VNbTi2N4 (space group Cmmm, no. 65); r²SCAN+D3(BJ)-ATM+SOC; DOS near E_F (about ±0.2 eV): 0.497 states/eV per atom
hcp Ru (space group P63/mmc), at 6 GPa; DFT (LDA); DOS near E_F (about ±0.2 eV): 0.725 states/eV per atom; mean magnitude of the group velocity on the Fermi surface: 7.382 10⁵ m/s
orthorhombic platinum monosilicide; DFT (PBE); DOS near E_F (about ±0.2 eV): 0.233 states/eV per atom
Ag3Ta (space group Pm-3m, no. 221); DFT (PBE); DOS near E_F (about ±0.2 eV): 1.785 states/eV per atom; mean magnitude of the group velocity on the Fermi surface: 2.211 10⁵ m/s
gamma-molybdenum monocarbide; vdW-DF-C09; DOS near E_F (about ±0.2 eV): 0.214 states/eV per atom; mean magnitude of the group velocity on the Fermi surface: 5.641 10⁵ m/s
Mo (molybdenum) (space group Im-3m, no. 229), at 5 GPa; DFT (LDA); DOS near E_F (about ±0.2 eV): 0.625 states/eV per atom; mean magnitude of the group velocity on the Fermi surface: 8.208 10⁵ m/s; direction-averaged Drude plasma frequency: 9.268 eV; direction-averaged resistivity scaling figure of merit (ρ_0λ): 5.507 10⁻¹⁶ Ω m² [measured: Mo (Im-3m): product of resistivity and mean free path = 6.2 10⁻¹⁶ Ω m² (film, 295 K, by Fuchs' model, Fuchs-Sondheimer fit of resistivity against thickness); Mo (Im-3m) at ambient pressure: plasma energy = 5.78 eV (from infrared Drude fit, optical)]
D03 Mg3La; DFT (r2SCAN); DOS near E_F (about ±0.2 eV): 0.461 states/eV per atom
TaSi (space group P63/mmc, no. 194); DFT (r2SCAN); DOS near E_F (about ±0.2 eV): 0.761 states/eV per atom